Simulation summary

formula, space group, system, theory, remark, result, experiment
tetragonal ThAsSe, "P4/nmm, No. 129", -, r²SCAN, -, mean surface energy of the equilibrium morphology 0.63 J m-2; percentage area of the main crystallographic form in the equilibrium habit 45 %; ECS flatness 1.73; crystal elongation from the Wulff construction 1; 5 nm particle formation energy -1.505 eV atom⁻¹, -
monoclinic U2TiO6, "P2/c, No. 13", -, r²SCAN, the magnetic order is undecided, maximum on-site magnetic moment 1.66 μ_B; saturation magnetic polarisation Js 0.41 T; min(E_non-FM) − EFM 0.0 meV per magnetic atom, -
orthorhombic MnClF, "Pmmn, No. 59", -, r²SCAN+rVV10, -, net magnetization 0.00 μB/atom, -
monoclinic MnFe2CoB4, "Pm, No. 6", -, r²SCAN, -, min(E_non-FM) − EFM -32 meV per magnetic atom, -
cubic Li8TeO3, "Pm-3m, No. 221", -, PBEsol, -, static relative permittivity 93.1, -
rhombohedral RbSiI3, "R3m, No. 160", -, r²SCAN+rVV10, -, V/N 39.7 A^3/atom, -
hexagonal SrSnN2, "P63/mmc, No. 194", -, the Wannier-Mott model (on r²SCAN's masses and permittivity), -, Wannier-Mott exciton radius 30.7 Å; excitonic binding energy EB from the Mott–Wannier model 0.033 eV, -
orthorhombic YCoGa4, "Cmcm, No. 63", -, r²SCAN, -, crystallographic density Dx 7.06 g/cm^3; energy above the lowest-energy combination of other phases 18 meV atom⁻¹; cohesive energy of the solid 3.85 eV atom⁻¹; total DOS at the Fermi energy 0.32 per eV per atom, -
tetragonal Dy2MgGe2, "P4/mbm, No. 127", -, PBE, -, crystallographic density Dx 7.32 g/cm^3; energy above the lowest-energy combination of other phases -26 meV atom⁻¹; total DOS at the Fermi energy 0.31 per eV per atom, -
tetragonal PbTiO3, "P4mm, No. 99", at a pressure of 4 GPa, PBEsol, -, softest optical mode frequency at q = 0 (negative if unstable) 65.96 cm^-1; direction-averaged lattice contribution to the thermal conductivity at 300 K 4.419 W m⁻¹ K⁻¹; basal-plane (⊥ c) lattice thermal conductivity at T = 300 K 5.103 W m⁻¹ K⁻¹; phonon thermal conductivity along the c-axis at 300 K 3.050 W m⁻¹ K⁻¹; average lattice thermal conductivity of the isotopically pure crystal at 300 K 4.431 W m⁻¹ K⁻¹, PbTiO3 (P4mm) at ambient pressure: thermal conductivity 2 W/(m K) (single crystal)
monoclinic Li2CoF5, "C2/c, No. 15", -, r²SCAN+U, -, crystallographic density Dx 3.42 g/cm^3; energy above the lowest-energy combination of other phases 4 meV atom⁻¹, -
anatase TiO2, "I41/amd, No. 141", initial symmetry C2/c, PBEsol, -, static relative permittivity 48.5, static permittivity 31 (anatase)
CaCu5, P6/mmm, on the lattice of CaPd5, PW91, -, density of electronic states g(E) within roughly 0.2 eV on either side of the Fermi level 0.418 states/eV per atom, -
tetragonal BeAl2Po4, "I-4, No. 82", -, G0W0@r²SCAN (with r²SCAN's spin-orbit coupling added), -, computed minimum direct band gap (G0W0+SOC) 1.17 eV; smallest vertical gap minus band gap by single-shot GW including spin-orbit effects 0.00 eV, -
orthorhombic TeO2, "Pnma, No. 62", -, r²SCAN+rVV10, -, V/N 14.2 A^3/atom, TeO2 (P41212): volume 14.70 Å³/atom (diffraction)
orthorhombic MnThF6, "Pmn21, No. 31", -, r²SCAN+U, -, computed Eg^dir 5.56 eV, -
rhombohedral Au3SBr, "R3m, No. 160", -, r²SCAN+rVV10, -, net magnetization 0.00 μB/atom, -
orthorhombic ZrTaOs2Si2, "Pmn21, No. 31", -, r²SCAN, -, crystallographic density Dx 12.72 g/cm^3; energy above the lowest-energy combination of other phases 19 meV atom⁻¹; cohesive energy of the solid 7.28 eV atom⁻¹; total DOS at the Fermi energy 0.43 per eV per atom, -
β-BeO, -, "[100], [001] shear strain component = +2.25%", GW (G0W0@PBE), -, computed VBM–CBM gap 9.94 eV, unstrained BeO (P63mc): band gap 10.6 eV
triclinic Cd(NO3)Br, "P1, No. 1", -, r²SCAN+rVV10, -, crystallographic density Dx 4.43 g/cm^3; energy above the lowest-energy combination of other phases 37 meV atom⁻¹; cohesive energy of the solid 3.39 eV atom⁻¹, -
hexagonal ScS, "P63/mmc, No. 194", -, PBE, -, bulk modulus B0 100 GPa, -
orthorhombic Y2Ni2I, "Cmcm, No. 63", -, r²SCAN+rVV10, -, crystallographic density Dx 6.16 g/cm^3; energy above the lowest-energy combination of other phases 2 meV atom⁻¹; cohesive energy of the solid 4.71 eV atom⁻¹; total DOS at the Fermi energy 0.81 per eV per atom, -
orthorhombic Hg4TeI2, "Fmm2, No. 42", -, rev-vdW-DF2, -, E_f -0.11 eV atom⁻¹, -
trigonal ZrTe2, "P-3m1, No. 164", "isolated sheet, 1-layer-thick film", LDA, -, E_f -0.86 eV atom⁻¹, -
cubic RaAc3, "Pm-3m, No. 221", -, PBEsol, -, V/N 45.1 A^3/atom, -
monoclinic In6P5As, "Cm, No. 8", uniaxial strain ∥ [001]: -2%, HSE06@PBE, -, computed minimum direct band gap 1.139 eV, -
orthorhombic Rb3AuPb2Sn2, "Pmmn, No. 59", -, r²SCAN+rVV10, -, bulk modulus B0 17 GPa, -
SrCoGe2O6, C2/m, -, r²SCAN+U, the magnetic order is undecided, maximum on-site magnetic moment 2.59 μ_B; saturation magnetic polarisation Js 0.27 T; min(E_non-FM) − EFM -0.1 meV per magnetic atom, -
hexagonal WC, "P-6m2, No. 187", -, PBEsol, -, ρ0 × λ (∥ c) 27.83 10⁻¹⁶ Ω m², -
rutile IrO2, -, -, LDA, -, V/N 10.2 A^3/atom, volume 10.68 Å³/atom (diffraction)
orthorhombic Ba2Mn3ZnAs4, "C222, No. 21", -, r²SCAN, -, crystallographic density Dx 5.71 g/cm^3; energy above the lowest-energy combination of other phases 18 meV atom⁻¹; cohesive energy of the solid 3.61 eV atom⁻¹, -
trigonal TaInN2, "P3m1, No. 156", -, MACE-MPA-0 (machine-learned potential), doubtful: it relaxed to a cell whose proportions differ from the given one's by over 8%, E_f -0.34 eV atom⁻¹, -